[HSE06+D3(BJ)] S2Sn, two-dimensional (2D) nanosheet, two layers, parallel, S over a deeper S: computed Eg^dir = 2.604 eV
[PET-OMAD-S (machine-learned potential)] rhombohedral Sb (R-3m), (11-20) surface, 6.6 Å film: surface energy per unit area = 0.57 J m-2
[DFT-r2SCAN] Ga2GeO5 (P-1): hole effective mass in the heaviest direction = 6.52 m0, energy separation to the next band at the valence band maximum = 0.22 eV, smallest vertical gap to the next band up among states near the conduction band edge = 2.58 eV, closest approach in energy of the top valence band to the next lower band around the VBM = 0.02 eV, abs(Ec↑ − Ec↓) = 0.00 eV, absolute VBM offset between spin channels = 0.00 eV
[DFT-PBEsol] GeSiW (Fdd2), on the lattice of TiGeSi: electronic density of states near the Fermi level (within about 0.2 eV) = 0.312 states/eV per atom, unscreened plasma energy averaged over polarisation directions = 2.888 eV, orientationally averaged ρλ figure of merit = 25.34 10⁻¹⁶ Ω m²
[DFT-HSE06] cubic perovskite CaCsI3: computed Eg = 4.78 eV
[DFT-PBEsol] CN2NbTi2 (I4mm): V/N = 9.9 Å3/atom
[DFT-r2SCAN] Be (P6_3/mmc) (remark: without LO-TO splitting): highest-frequency Γ mode without LO–TO splitting = 706 1/cm
[PET-MAD-S 1.6+D3(BJ) (machine-learned potential)] ZnGeBr6 (R3), sheet, 1 layer: cleavage energy = 0.22 J m-2
[DFT-r2SCAN] ordered Ge0.75Si0.25 (P3m1): computed Eg^dir = 0.321 eV
[PET-MAD-S 1.6 (machine-learned potential)] 2H-SeZn: V/N = 22.8 Å3/atom; vs measured: volume 22.39 Å³/atom (diffraction)
[DFT-PBEsol] Ba2HfO6Zr (Fm-3m): unit-cell edge length a = 8.328 Å, theoretical density = 7.363 g/cm³, mean distance to the closest neighbouring atom = 2.248 Å, mean Ba–neighbor distance (12 nearest neighbors) = 2.945 Å
[DFT (LDA)] Cs2LiVCl6 (Fm-3m): TDDFT absorption depth at 30.4 nm = 122.5 nm, TDDFT absorption depth at 58.4 nm = 8.9 nm, 30.4 nm reflectivity calculated with time-dependent DFT = 0.35 %, 58.4 nm reflectivity calculated with time-dependent DFT = 15.0 %, 1/e absorption depth at 30.4 nm normalised to that at 58.4 nm = 13.8
[PET-OMAD-S (machine-learned potential)] monoclinic O2Zr (P2_1/c), -1.5% biaxial strain in the (001) plane: V/N = 11.5 Å3/atom; vs measured: unstrained O2Zr (P21/c): volume 11.74 Å³/atom (diffraction)
[DFT-r2SCAN] half-Heusler CoSnTa: V/N = 17.3 Å3/atom
[DFT-PBE] CaAl2Ge2 (P-3m1): bulk elastic modulus = 57 GPa
[DFT-HSE06] LiMgBeH5 (P-1): computed Eg = 5.06 eV
[r2SCAN, of the electrons alone, at long wavelengths] O6SbSr2Y (R-3): refractive index = 1.923, n_max − n_min = 0.026
[DFT-HSE06] BBaLuMgO5 (P4bm): computed minimum direct band gap = 5.53 eV
[DFT-r2SCAN] H5KNaRh (Cm): magnetic moment = 0.00 Bohr magnetons per atom
[r2SCAN+rVV10] Bi2O3Sr3Te3 (R3m): V/N = 26.7 Å3/atom
[DFT-r2SCAN] Li3In2 (R-3m): electrical resistivity at 300 K = 11.9 uOhm cm
[DFT-PBE] 2H-AgInO2 (P63/mmc): computed Eg^dir = 1.088 eV; vs measured: AgInO2 (3-layer polytype, R-3m): smallest direct gap 3.0 eV (powder, diffuse reflectance)
[DFT-r2SCAN] AlK4NaS4 (I222): theoretical density = 1.98 g/cm³, ΔE vs. competing phases = 3 meV atom⁻¹, E_coh per atom = 3.42 eV per atom
[r2SCAN+U] Fe5Na3O9 (P-1) (remark: the magnetic order is undecided): magnetic moment = 0.00 Bohr magnetons per atom